Calculated properties

When monoclinic Sr$_{3}$Ir$_{2}$O$_{9}$ (strontium iridium oxide) (No. 5) is calculated with r2SCAN, the net magnetization is 0.00 Bohr magnetons per atom. When ThB12 (Fm-3m) is calculated with r2SCAN, the cell volume per atom is 8.4 A^3/atom. When monoclinic TlNbOBr$_{4}$ (No. 5) is calculated with r²SCAN+rVV10 (remark: or more), the largest principal value of the conduction-band effective mass tensor is 50 m_0. When cubic ordered Sc$_{0.5}$In$_{0.5}$N (No. 227) is calculated with MACE-MPA-0+D3(BJ) (machine-learned potential), the polycrystalline shear modulus in the Voigt-Reuss-Hill approximation is 113.6 GPa, the modulus of elasticity (Hill average) is 283.1 GPa, the highest Γ-point phonon frequency of the simulation cell is 548.0 1/cm, the relative energy vs. R$\bar{3}$m ordering is -5.808 meV/atom, the Voigt-Reuss-Hill Poisson ratio ν$_{VRH}$ is 0.247 and the aggregate compressional wave velocity V$_{P}$ is 7.168 km s⁻¹. When HfFeSi2 (Immm) is calculated with r2SCAN (remark: the magnetic order is undecided), the net magnetization is 0.14 Bohr magnetons per atom. We ran r2SCAN on trigonal CoPt$_{2}$O$_{6}$ (cobalt platinum oxide) (No. 162) and found that its cell volume per atom is 11.6 A^3/atom. When fcc copper is calculated with LDA, the cell volume per atom is 10.9 A^3/atom. In experiments on Cu (Fm-3m), the volume is 11.81 Å³/atom (diffraction). We ran r2SCAN on tetragonal DyRhSi (dysprosium rhodium silicide) (No. 109) and found that its ΔH$_{f}$ is -1.05 eV per atom. We ran r2SCAN on monoclinic Zn$_{2}$(NH$_{2}$)F$_{3}$ (No. 7) and found that its electronic contribution to the dielectric constant from r2SCAN is 2.56. We ran HSE06 on γ-yttrium disilicate and found that its calculated lowest direct bandgap is 6.80 eV. When MnCrTeSeI (Pnma) is calculated with r²SCAN+rVV10, the ΔH$_{f}$ is -0.67 eV per atom. When cubic intermetallic TiNbMoAl (No. 216) is calculated with PBE, the Fermi-surface average of v$_{F}$ is 2.108 10⁵ m/s. We ran PBE+D3(BJ) on a sheet of α-V2O5 (Pmmn) (2 layers) and found that its cleavage energy is 0.42 J/m^2. When triclinic LiCaC$_{2}$N (No. 1) is calculated with r2SCAN, the ρ is 2.26 g/cm^3 and the cohesion energy is 5.21 eV per atom. We ran r2SCAN on hexagonal intermetallic CsCd$_{5}$Tl$_{4}$ (No. 183) and found that its ρ is 7.91 g/cm^3, its signed distance to the hull of all other phases (positive above) is 63 meV/atom, its cohesion energy is 1.46 eV per atom and its N(E$_{F}$) is 0.52 per eV per atom. When beryllium-doped diamond (C) with [Be] = 10^18.5 cm⁻³ grown at 1500 °C is calculated with r²SCAN, the acceptor ionization energy is 0.826 eV and the dopant supersaturation is 3.33 eV. When tetragonal intermetallic Ti$_{2}$PtAl (No. 139) is calculated with EAM (force field) (remark: doubtful: it relaxed to a cell whose proportions differ from the given one's by over 8%; without LO-TO splitting), the ω$_{max}$(Γ) is 305 1/cm. We ran r²SCAN+U+rVV10 on NbVCl6 (P-31m) (remark: the magnetic order is undecided) and found that its net magnetization is 0.25 Bohr magnetons per atom. We ran PBE on rhombohedral HfNbC$_{2}$ (hafnium niobium carbide) (No. 166) (in the HfZrC$_{2}$ lattice) and found that its electronic density of states near the Fermi level (within about 0.2 eV) is 0.345 states/eV per atom and its Fermi-surface average of v$_{F}$ is 5.997 10⁵ m/s. When TaWMo2Se8 (Pmm2) is calculated with LDA (remark: doubtful), the electronic density of states near the Fermi level (within about 0.4 eV) is 0.270 states/eV per atom. We ran PBEsol on NbO2 (Pbcn) (wavelength: 633, thickness: 200) and found that its reflectivity difference ΔR between polarisations at λ = 633 nm is 26 points. We ran r²SCAN+rVV10 on monoclinic RbSb (rubidium antimonide) (No. 14) and found that its cell volume per atom is 41.4 A^3/atom. As measured, it has a volume of 41.24 Å³/atom (293 K, diffraction). When a two-dimensional structure of cadmium chloride (180°-twisted bilayer, Cl-on-Cl stacking) is calculated with r²SCAN+D3(BJ), the bilayer E$_{bind}$ per unit area is 0.111 J/m^2. When α-Ta2C (P-3m1) (+3% uniaxial strain along [0001], other dimensions held) is calculated with PBEsol, the phonon resistivity ρ$_{ph}$ perpendicular to c at T = 300 K is 17.56 micro-ohm cm, the phonon-limited resistivity along the c axis at 300 K is 15.22 micro-ohm cm, the EPC constant λ is 0.184 and the 300 K electron mean free path is 16.43 nm. When unstrained Ta2C (P-3m1) is measured, the resistivity is 49 μΩ cm (293 K). When orthorhombic Ba$_{2}$PbSb$_{2}$ (barium lead antimonide) (No. 71) is calculated with r²SCAN+rVV10, the ρ is 6.59 g/cm^3, the signed distance to the hull of all other phases (positive above) is 7 meV/atom, the cohesion energy is 3.61 eV per atom and the N(E$_{F}$) is 0.33 per eV per atom. We ran Slack's formula on r²SCAN+rVV10's elastic constants on trigonal CuMnSeI (No. 156) and found that its Slack-model lattice thermal conductivity κ$_{L}$ at 300 K is 1.0 W m-1 K-1. When CsCl-type LuRh is calculated with r²SCAN+rVV10, from the optical spectrum, the plasma frequency of the Drude term is 5.05 eV. We ran r²SCAN+U on cubic RbAgNi$_{2}$F$_{6}$ (rubidium silver nickel fluoride) (No. 225) and found that its ρ is 5.44 g/cm^3 and its signed distance to the hull of all other phases (positive above) is 17 meV/atom. When C15 YIr2 (Fd-3m) is calculated with PBE, the electronic density of states near the Fermi level (within about 0.2 eV) is 0.598 states/eV per atom. We ran r²SCAN+rVV10 on CrO3 (P-1) and found that its ρ is 3.29 g/cm^3, its signed distance to the hull of all other phases (positive above) is 166 meV/atom and its cohesion energy is 4.61 eV per atom. Measurements on CrO3 (Ama2) find a density of 2.8 g/cm³ and a cohesive energy of 1733.6 kJ/mol (standard enthalpy of atomisation at 298 K). We ran PBEsol, quasi-harmonic to first order on rock-salt TiC (Fm-3m) and found that its α$_{L}$ (directional mean, 300 K, PBEsol) is 5.7 ×10⁻⁶ K⁻¹, its mean linear CTE (300–1000 K, PBEsol) is 7.3 ×10⁻⁶ K⁻¹, its thermodynamic Gruneisen parameter γ$_{th}$ from PBEsol at T = 300 K is 1.56 and its thermal pressure coefficient αK_T at 300 K (PBEsol) is 4.42 MPa/K. As measured, it has a linear thermal expansion coefficient of 7.4 10⁻⁶/K (fcc). When Sr3TlN (P63/mmc) is calculated with r²SCAN+rVV10, the cell volume per atom is 30.4 A^3/atom.